Calculated properties

Within r²SCAN+rVV10, C12H19Cl3O2 (space group P21) is found to have a volume of 10 Å³ per atom. SrAlF5 (space group P21/c) was studied in r2SCAN, where its volume equals 13 Å³ per atom. In the lab, it shows a volume of 12.76 Å³/atom (295 K, diffraction). Ag3Se4Si (space group Pmn21) was studied in r²SCAN+rVV10, where its volume equals 24 Å³ per atom. Within r2SCAN, TiRhPt6 (space group P4/mmm) is found to have a volume of 15 Å³ per atom. CaNiSr (space group P21/m) was studied in r²SCAN+rVV10, where its volume equals 33 Å³ per atom. RuO2 (space group Pa-3) was studied in rVV10, where its volume equals 10 Å³ per atom. As measured, RuO2 (P42/mnm) has a volume of 10.45 Å³/atom (diffraction). HfMoSn (space group I4mm) was studied in r²SCAN+SOC, where its volume equals 19 Å³ per atom. Nb4O (space group I4/mmm) was studied in r2SCAN, where its volume equals 15 Å³ per atom. Within r²SCAN+rVV10, C8H10K4O13 (space group C2) is found to have a volume of 11 Å³ per atom. Measurements on C8H10K4O13 (C2) find a volume of 11.05 Å³/atom (135 K, diffraction). Within r2SCAN, Cu4S5Sn2 (space group R-3m) is found to have a volume of 19 Å³ per atom. Al3AsSb2 (space group Pmm2) was studied in PBEsol, where its volume equals 27 Å³ per atom. hexagonal BOs was studied in PBEsol, where its volume equals 10 Å³ per atom. Mn3Ni (space group I4/mmm) was studied in MEAM (force field), where its volume equals 12 Å³ per atom. Cs2K2HgBi2 (space group R-3m) was studied in r²SCAN+rVV10, where its volume equals 51 Å³ per atom. Al2AsCuSe2 (space group I-4m2) was studied in r²SCAN+rVV10, where its volume equals 22 Å³ per atom. CaRu2Si2Y (space group P4mm) was studied in PET-OMat-S (machine-learned potential), where its volume equals 20 Å³ per atom.